According to HSE06+SOC, In0.25Al0.75P/AlAs0.125P0.875 on GaAs(001) has a ΔEc (AlAs0.125P0.875 relative to In0.25Al0.75P) of -0.183 eV, a ΔEv (In0.25Al0.75P relative to AlAs0.125P0.875) of -0.001 eV, a calculated band gap of In0.25Al0.75P of 2.049 eV and a calculated band gap of AlAs0.125P0.875 of 1.864 eV. At the DFT (r2SCAN) level, zinc sulphide (P3m1) shows a high-frequency edge of the phonon DOS of 343 cm⁻¹, a maximum longitudinal phonon frequency at the Gamma point of 343 cm⁻¹, an average phonon frequency ⟨ω⟩ of 213 cm⁻¹, a Debye temperature θD from the average phonon frequency of 409 K, a largest phonon DOS gap of 61 cm⁻¹ and an E_ZPE of 39.7 meV per atom. In the lab, ZnS (phase not stated) shows a zone-centre LO phonon of 43.6 meV. In the lab, ZnS (sphalerite, F-43m) shows a Debye temperature of 341 K (0 K). According to DFT (r2SCAN), TaMnFeIr (F-43m) has a plasma frequency ωp of 3.02 eV, a vF,rms of 4.09 ×10⁵ m/s, a bulk resistivity × electron mean free path of 24.8 ×10⁻¹⁶ Ω m² and a spin polarization P of the electric current of 82 %. At the DFT-PBEsol level, CdZn3O4 (Cm) shows a Hill-averaged shear modulus GH of 30.82 GPa, a Young's modulus E in the Hill approximation of 85.67 GPa, a Voigt-Reuss-Hill Poisson ratio ν_VRH of 0.390, a polycrystalline longitudinal sound velocity of 5.333 km/s and a transverse sound velocity vt of the polycrystalline aggregate of 2.265 km/s. According to r2SCAN shifted to the HSE06 gap, K4P2Se6·4H2O (Cmce) has a refractive index along the a axis at 589 nm of 2.17, a refractive index along the b axis at 589 nm of 1.98 and a refractive index for 589 nm light polarised parallel to the c-axis of 2.16. At the DSH level, Ba3Lu4O9 (R32) (+1.8% shear, axes [11-20] and [1-100]) shows a calculated smallest direct gap of 6.028 eV. Measurements on unstrained Ba3Lu4O9 (R3) find a band gap of 5.64 eV (powder, diffuse reflectance). According to DFT (r2SCAN), In8NiSc2 (P4/mmm) has a degree of cancellation of the positive thermal expansivity contribution by negative-γ phonon modes at T = 300 K (r2SCAN meta-GGA) of 0.00 %, a r2SCAN full-QHA average linear CTE at 300 K of 20.3 ppm/K and a product of the modulus of elasticity E and the squared mean coefficient of linear thermal expansion at 300 K from r²SCAN of 23.3 J/(m³ K²). According to DFT (r2SCAN), copper(I) sulfide (Pnma) has a hole eff. mass (b direction) of 0.46 m₀, an effective hole mass along the crystallographic c axis of 2.0 m₀ and a hole effective mass along the a axis of 6.6 m₀. In experiments on Cu2S (P21/c), the hole mass is 1.7 m_e (approximate, p-type bulk). At the DFT (r2SCAN) level, RbBiBe2F8 (R32) shows an effective mass of electrons of 3.90 m₀. According to hybrid DFT (HSE06), the (001) surface of ScSbO4 (P21/c) (7.9 Å film) has a surface energy σ of 1.48 J/m². At the r2SCAN+rVV10 level, C8H10N2O7S (P-1) shows a hole effective mass along the a axis of 2.6 m₀. At the DFT (r2SCAN) level, O9SrV3 (C222_1) shows a V 3d PDOS per atom integrated over occupied states of 2.9, a barycentre of the filled part of the V 3d band referenced to the valence band edge Ev of -2.95 eV, an O 2p PDOS per atom integrated over occupied states of 4.7 and a barycentre of the filled part of the O 2p band referenced to the valence band edge Ev of -1.93 eV.